crystal  symmetry  case  theory  remark  mean atomic volume [Å3/atom]  lab value
Co2Ga2S5  P63/mmc  -  r²SCAN+rVV10  -  17.5  -
Mn<sub>3</sub>In<sub>2</sub>Cl<sub>8</sub>  #12  -  r²SCAN+U+rVV10  -  27.3  -
TaMo2S5Se  P3m1  -  r²SCAN+D3(BJ)  -  18.7  -
Zr3NbC2N2  P-6m2  -  PET-OMAD-S (machine-learned potential)  -  11.8  -
MnNi2  Immm  -  SevenNet-l3i5 (machine-learned potential)  not the ground state  11.1  -
rocksalt TiN  -  -  r²SCAN  -  9.5  volume = 9.49 Å³/atom (diffraction)
BaIrSiO<sub>6</sub>  #149  +2% [11-20] uniaxial strain  r²SCAN+rVV10  -  13.8  -
K<sub>2</sub>Pd<sub>2</sub>V<sub>2</sub>OS<sub>7</sub>  #4  -  r²SCAN+U+rVV10  -  23.8  -
EuCuSF  #129  +2% [001] uniaxial strain  r²SCAN  -  16.4  unstrained EuCuSF (P4/nmm): volume = 16.85 Å³/atom (diffraction)
Ba<sub>2</sub>GeP<sub>2</sub>  #14  -  r²SCAN+rVV10  -  29.4  -
ScTiRhIr  #216  -  r²SCAN  -  15.7  -
CoNi<sub>2</sub>Ga<sub>3</sub>  #164  nonmagnetic calculation  r²SCAN  -  11.8  -
Ba<sub>4</sub>SnAs<sub>4</sub>  #137  -  r²SCAN+rVV10  -  35.0  -
ordered Sb<sub>2</sub>Se<sub>1.5</sub>Te<sub>1.5</sub>  #8  -  r²SCAN+D3(BJ)  -  30.0  -
TlSrZnBr5  C2/c  -  r²SCAN+rVV10  -  35.0  -
anatase (TiO<sub>2</sub>)  -  +1% (001) biaxial strain  r²SCAN  -  11.5  unstrained TiO2 (I41/amd): volume = 11.36 Å³/atom (diffraction)
La<sub>6</sub>GeSb<sub>2</sub>Te<sub>3</sub>  #12  -  r²SCAN+rVV10  -  33.7  -
C<sub>20</sub>H<sub>18</sub>  #5  -  r²SCAN+rVV10  -  8.7  volume = 9.16 Å³/atom (130 K, diffraction)
Cs<sub>4</sub>CaPu<sub>3</sub>O<sub>12</sub>  #148  -  r²SCAN+U  -  17.1  -
Gd<sub>3</sub>Mg<sub>3</sub>HgGa<sub>2</sub>  #189  -  r²SCAN  -  23.5  -
HgCdSTe  #160  +2% (0001) biaxial strain  rev-vdW-DF2  -  32.0  -
AgLuTe2  R-3m  -  GGA-PBEsol  -  27.0  -
Zn<sub>15</sub>PtO<sub>16</sub>  #8  -  GGA-PBEsol  -  11.9  -
Al2Am6SiS14  P3  -  r²SCAN  -  22.1  -